First-principles data

According to r2SCAN, Pd2AuCd (space group #123) has a modulus of rigidity of 41 GPa and a Young's modulus of elasticity of 112 GPa.
At the LDA level, CaTlSbCl6 (space group #149) shows an electron effective mass of 1.32 m_e.
At the r2SCAN level, CoSi4 (space group #152) shows a modulus of rigidity of 80.6 GPa, a Young's modulus of elasticity of 201 GPa, a negative ratio of transverse to axial strain of 0.25, a ρ of 4.17 g/cm³, a bulk modulus of elasticity of 133 GPa and an elastic anisotropy (universal index) of 0.16.
According to r2SCAN, Ho2Co7B3 (space group #191) has an energy above the ground-state hull of 30 meV per atom, a ρ of 9.42 g/cm³ and a non-4f contribution to the total magnetic moment of 5.66 μB per formula unit.
Experimentally, Li2IrO3 (C2/m) has a highest zone-centre phonon of 640 cm⁻¹ (powder, micro-Raman). At the r2SCAN, harmonic level, α-Li2IrO3 (space group #12) (remark: without LO-TO splitting) shows a highest optical phonon frequency at Γ of 633 1/cm.
According to PET-MAD-S 1.6 (machine-learned potential), strontium-site lutetium (Lu_Sr) (3-fold site) in Sr2ZnAsBi (space group #2) (1 in 12) has a substitution energy of 0.4 eV.
According to r2SCAN, a random mixed crystal of InN0.938As0.062 (space group #186) has an energy of mixing of 46.9 meV per atom, an interaction parameter Ω of 1.599 eV per shared site, a ρ of 6.80 g/cm³ and a (V − V_Vegard)/V_Vegard of -0.3 %.
According to r2SCAN, Ti4Ru5Ga (space group #123) (remark: metallic, and in good metals electrons carry most of the heat) has a K/G of 1.99, a longitudinal speed of sound of 6.55 km s⁻¹, a transverse acoustic velocity of 3.59 km s⁻¹, a Debye velocity of 4.00 km s⁻¹, a Θ_D of 492 K and a κ_min of 1.3 W m-1 K-1.
At the HSE06 level, HfSe (space group #187) shows a calculated band gap in the presence of spin-orbit coupling of 0.00 eV.
At the r2SCAN level, La2PdPtGe4 (space group Amm2) shows a real part ε_1 of the complex permittivity for 633 nm light of 0.67 and an optical dielectric constant (imaginary part, 633 nm) of 15.
At the r2SCAN level, LiHoZrS4 (space group #74) shows an E(VB) − E(VB−1) of 0.03 eV.
According to r2SCAN, the NbNiB(001) surface (space group #63) (terminated by NbNiB over NbNiB) has an isotropic part of the surface stress tensor (positive for tension) of 2.7 N/m.
At the r2SCAN level, PdPt4Cu4 (space group #139) shows a palladium 4d density of states at the Fermi energy per eV per palladium atom of 0.41, a platinum 5d density of states at the Fermi energy per eV per platinum atom of 0.74 and a copper 3d density of states at the Fermi energy per eV per copper atom of 0.20.
At the r2SCAN+rVV10 level, HfO(NO3)2 (space group #15) shows a net magnetic moment μ of 0.0 μ_B/atom.
According to HSE06 with spin–orbit coupling, holes in Mg3Se2S (space group #71) has a maximum PF/τ at 300 K of 12 ×10¹⁰ W/(m K² s), a maximum PF/τ at 600 K of 32 ×10¹⁰ W/(m K² s) and a maximum PF/τ at 900 K of 58 ×10¹⁰ W/(m K² s).
According to r2SCAN, Ru2PdGa4 (space group I4/mmm) has a wavelength of the dip in reflectivity of 440 nm and a dip reflectance of 37 %.
At the r2SCAN level, K6MgO4 (space group #186) shows a piezoelectric stress coefficient e_33 maximized over crystal orientation of 0.17 C m⁻², a maximum longitudinal piezoelectric strain constant of 3.7 pC/N, a maximum shear piezoelectric coefficient d of 3.9 pC/N, a hydrostatic charge coefficient d_h (absolute value) of 0.2 pC/N, a maximum longitudinal piezoelectric voltage coefficient of 49.4 mV m/N and a largest squared thickness coupling factor of 0.6 %.
At the r2SCAN+rVV10 level, SrN2Br2 (space group C2/m) shows an electron effective mass of 1.60 m_e.
At the r2SCAN level, BaLaNbO5 (space group #2) shows a net magnetic moment μ of 0.0 μ_B/atom.
At the r2SCAN+U level, Na2CeUCl8 (space group P2/m) shows an average partial charge on sodium by Bader partitioning of 0.89 e, an average partial charge on cerium by Bader partitioning of 2.12 e, an average partial charge on uranium by Bader partitioning of 2.15 e and an average partial charge on chlorine by Bader partitioning of -0.76 e.
At the r2SCAN+rVV10 level, Rb2PbThSe4 (space group #10) shows a calculated smallest direct gap of 2.20 eV and a calculated band gap in the presence of spin-orbit coupling of 1.89 eV.
As measured, unstrained SrO (NaCl structure, Fm-3m) has a smallest direct gap of 5.79 eV (2 K, at X). According to HSE12s, rock-salt SrO (+1.2% biaxial strain in the (110) plane) has a calculated lowest direct band-gap energy E_dir of 5.103 eV.
According to HSE06, IrTeCl2 (space group #12) has a calculated smallest direct gap of 1.98 eV, a calculated band gap in the presence of spin-orbit coupling of 1.79 eV and a calculated smallest direct gap including spin–orbit coupling (SOC) of 1.89 eV.
According to r2SCAN+rVV10, C13H17NO3S3 (space group #2) has an energy above the ground-state hull of 173 meV per atom, a cohesive energy per atom of 4.60 eV/atom and a ρ of 1.57 g/cm³.